First-principles data

r²SCAN gives Ba8Sc [I4/mmm] a barium 5p occupation number per atom of 6.0, a mean energy of the filled barium 5p states measured from the Fermi level of -14.58 eV, a scandium 3d occupation number per atom of 1.6 and a mean energy of the filled scandium 3d states measured from the Fermi level of -0.60 eV.

r2SCAN+rVV10 predicts that CaPbBr4 [C2/m] has an E<sub>hull</sub> of 21 meV atom⁻¹, an E<sub>coh</sub> per atom of 3.53 eV/atom, a density ρ of 4.65 g/cc and a DFT+SOC formation energy of -1.607 eV/atom.

r²SCAN gives monoclinic lanthanum orthotantalate a total magnetic moment per atom of 0.00 Bohr magnetons per atom.

r²SCAN predicts that Ta<sub>4</sub>RuRh<sub>5</sub> [P-1] has a main component V<sub>zz</sub> of the EFG tensor at Ru of 3.61 ×10²¹ V/m², a quadrupole asymmetry parameter for ruthenium of 0.88, an unsigned quadrupole coupling constant (QCC) of Ru of 40.2 MHz and a position of the highest-frequency peak in the ruthenium NQR spectrum of 10.8 MHz.

r2SCAN+rVV10 gives GaSe<sub>2</sub> [P2<sub>1</sub>/c] a density ρ of 4.98 g/cc, an energy relative to the most stable decomposition products of 77 meV atom⁻¹ and an E<sub>coh</sub> per atom of 3.31 eV/atom.

WC gives TlSe-type InGaSe<sub>2</sub> (I4/mcm before relaxation) an enthalpy of formation of -0.52 eV/atom.

r²SCAN gives YPdPtAu [Pmmm] an average Y Bader charge of 1.80 e, an average Pd Bader charge of -0.40 e, an average Pt Bader charge of -0.81 e and an average Au Bader charge of -0.59 e.

r2SCAN + SOC predicts that PbO2 [C2/m] (remark: The undoped crystal's own electrons and holes change the coefficient by 10 μV/K or more up to 10¹⁹ per cm³ at 300 K, up to 10²⁰ at 600 K and up to 10²¹ at 900 K, and the second set's often at heavier doping and lower temperature too. Those values, of which some even have their sign reversed, hang on the gap, and on giving electrons and holes the same relaxation time. r2SCAN usually makes a gap too narrow. HSE06 gives these bands a gap of 0.77 eV) has a S (undoped, third-best conducting axis, 300 K) of -183 uV/K, a S (undoped, third-best conducting axis, 600 K) of -133 uV/K and a S (undoped, third-best conducting axis, 900 K) of -118 uV/K.

HSE gives interstitial Ni in amorphous ZrO2 (mean over sites) (remark: this method missed its lab check; a learned potential made the glass) an E<sub>t</sub> − E<sub>V</sub>, vertical transition +3 → +2 of 2.20 eV, a vertical CTL (+3 → +2) depth from the CBM of 3.01 eV, an E<sub>t</sub> − E<sub>V</sub>, vertical transition +2 → +1 of 4.38 eV, a vertical CTL (+2 → +1) depth from the CBM of 0.82 eV, an E<sub>t</sub> − E<sub>V</sub>, vertical transition +1 → +2 of 1.55 eV and a vertical CTL (+1 → +2) depth from the CBM of 3.66 eV.

Experiment gives RuS2 (Pa-3) a formation enthalpy of -197 kJ/mol (single crystal). optB86b-vdW predicts that pyrite-type ruthenium(IV) sulfide [Pa-3] has an enthalpy of formation of -0.66 eV/atom.

r²SCAN gives Y2AuIn [P4/mmm] a spectral extent of optical hyperbolicity of 0.00 eV and a mean interband ε″ (800–2500 nm) of 23.

r²SCAN predicts that CdBe<sub>3</sub>Te<sub>4</sub> [P-43m] has a lattice contribution to the thermal conductivity along a at room temperature (Boltzmann transport, r2SCAN functional) of 11.05 W/mK, a lattice thermal cond. κ<sub>latt</sub> ∥ b (T = 300 K, r2SCAN, Boltzmann eq.) of 11.05 W/mK, a lattice thermal conductivity κ<sub>L</sub> in the c direction at room temperature from the phonon BTE with the r2SCAN functional of 11.05 W/mK, a phonon MFP at 50% of cumulative κ<sub>L</sub> at room temperature from the Boltzmann transport equation with r2SCAN of 125.7 nm, a mean κ<sub>lat</sub> at room temperature with no phonon–isotope scattering (r2SCAN phonon BTE) of 11.65 W/mK and a relative weight of four-phonon processes in the scattering of heat-conducting phonons at room temperature (r2SCAN Boltzmann transport) of 8.6 %.

r²SCAN gives CsUTeO6 [Imma] a distance between the nearest tellurium and oxygen atoms of 1.91 Å, a distance between the nearest uranium and oxygen atoms of 2.11 Å and a distance between the nearest cesium and oxygen atoms of 3.34 Å.

r2SCAN+U and HSE06 gives BaCr<sub>2</sub>(P<sub>2</sub>O<sub>7</sub>)<sub>2</sub> [P-1] a static dielectric constant ε<sub>0</sub> of 6.7.

PET-MAD-S 1.6 (machine-learned potential) predicts that RbZn<sub>4</sub>P<sub>2</sub>Bi [R-3m] (lattice parameters set to RbCd<sub>4</sub>P<sub>2</sub>Bi values) (remark: without LO-TO splitting) has a highest phonon wavenumber at q = 0 (without LO–TO splitting) of 293 cm-1.

r²SCAN gives ScPd6Au [P4/mmm] an imaginary part of the dielectric constant due to interband transitions at 0.5 eV of 71, an imaginary part of the dielectric constant due to interband transitions at 0.75 eV of 38, an imaginary part of the dielectric constant due to interband transitions at 1 eV of 43, an imaginary part of the dielectric constant due to interband transitions at 1.25 eV of 31, an imaginary part of the dielectric constant due to interband transitions at 1.5 eV of 22 and an imaginary part of the dielectric constant due to interband transitions at 2 eV of 18.

r²SCAN gives Ba<sub>2</sub>Au<sub>12</sub>Ga<sub>7</sub> [P-3] a main component V<sub>zz</sub> of the EFG tensor at Ba of -2.73 ×10²¹ V/m², a quadrupole asymmetry parameter for barium of 0.00, an unsigned quadrupole coupling constant (QCC) of Ba of 15.6 MHz and a position of the highest-frequency peak in the barium NQR spectrum of 7.78 MHz.

HSE06 + SOC gives electrons in Ba2MgB6O12 [R-3] a Seebeck coefficient (1e+18 cm⁻³ doping, 300 K) of -415 uV/K, a Seebeck coefficient (1e+19 cm⁻³ doping, 300 K) of -224 uV/K, a Seebeck coefficient (1e+20 cm⁻³ doping, 300 K) of -74 uV/K and a Seebeck coefficient (1e+21 cm⁻³ doping, 300 K) of -45 uV/K.

HSE gives Ti<sub>Mg</sub> in Mg<sub>4</sub>TiN<sub>4</sub> [P-1] (atomic position 2i: 0.25, 0.74, 0.5) (remark: further charges may be stable) a (2+/1+) CTL above the VBM of 1.87 eV and a (2+/1+) CTL below the CBM of 0.92 eV.

r²SCAN predicts that Ta<sub>3</sub>NbC [C2/m] has a B<sub>0</sub> of 218 GPa.

r2SCAN+rVV10 predicts that TlScSe<sub>2</sub> [R-3m] (T = 300 K) has a lattice heat conductivity of 1.7 W/mK, an isotopically pure lattice thermal conductivity of 1.8 W/mK, a lattice contribution to the thermal conductivity with 100 nm grains of 1.4 W/mK, a thermal diffusivity α (lattice only) of 1.1 mm²/s, a volumetric heat capacity at constant volume of 1.56 MJ/(m³ K) and a heat-capacity-weighted anharmonic phonon linewidth as a percentage of frequency of 4.1.

r²SCAN gives Ta<sub>12</sub>O<sub>29</sub>(AsO<sub>4</sub>) [C2] a saturation magnetic polarisation J<sub>s</sub> of 0.018 T and a spin polarization at E<sub>F</sub> of -64 %.

r²SCAN predicts that VCrPt<sub>4</sub> [Pmmm] ([010] axis strained uniaxially by +1.5%) (remark: doubtful) has a density of states within about 0.2 eV of the Fermi energy of 0.757 states/eV per atom, a spin polarisation in the vicinity of the Fermi level of 23.00 %, a highest spin moment of any atom of 2.880 μB, an elastic strain energy of 1.836 meV atom⁻¹ and an applied uniaxial stress (σ > 0 for tension) of 2.752 GPa.

GGA-PBEsol predicts that the Y<sub>2</sub>AuAg<sub>3</sub> (110) surface [P4mm] (7.8 Å thick film) has a specific surface energy of 1.08 J/m2.

r2SCAN+U predicts that weberite-type Na<sub>2</sub>MgCrF<sub>7</sub> has a Cr local moment of 2.41 μB.

r²SCAN predicts that Ca2NiH4 [C2/c] has a mean Bader basin volume V<sub>Bader</sub> of Ca of 14.4 Å^3, a mean Bader basin volume V<sub>Bader</sub> of Ni of 18.9 Å^3 and a mean Bader basin volume V<sub>Bader</sub> of H of 10.3 Å^3.

r2SCAN + SOC gives C2H14N6O6P2Zn [Fdd2] a VB spin splitting of 0.00 meV and a spin splitting of the conduction band of 0.00 meV.

r2SCAN and r2SCAN+rVV10 gives Ba<sub>2</sub>LaInS<sub>5</sub> [Cmc2<sub>1</sub>] (remark: signs depend on the cell's orientation) a Pockels tensor component r<sub>23</sub> of -1.83 pm/V, a Pockels tensor component r<sub>51</sub> of 1.72 pm/V, a Pockels tensor component r<sub>13</sub> of 1.48 pm/V, a Pockels tensor component r<sub>33</sub> of -0.94 pm/V and a Pockels tensor component r<sub>42</sub> of -0.47 pm/V.

When B6C (Cmcm) is measured, the volume is 8.21 Å³/atom (diffraction). r²SCAN gives B<sub>6</sub>C [R-3m] an atomic volume of 7.2 Å³ per atom.

r²SCAN gives RuRh<sub>5</sub> [P4/mmm] a distance between the nearest ruthenium and rhodium atoms of 2.66 Å and a shortest Rh–Rh distance of 2.68 Å.

r2SCAN+rVV10 predicts that RbPbInTe<sub>3</sub> [Cmcm] has an enthalpy of formation of -0.72 eV/atom.

r²SCAN gives Ba<sub>4</sub>Cu<sub>3</sub>Ga [Pmm2] a perceptual lightness L* of 79, a CIELAB a* (+ red, − green) of -1, a b* (CIELAB color) of 14 and a C* value in CIELAB color space of 14.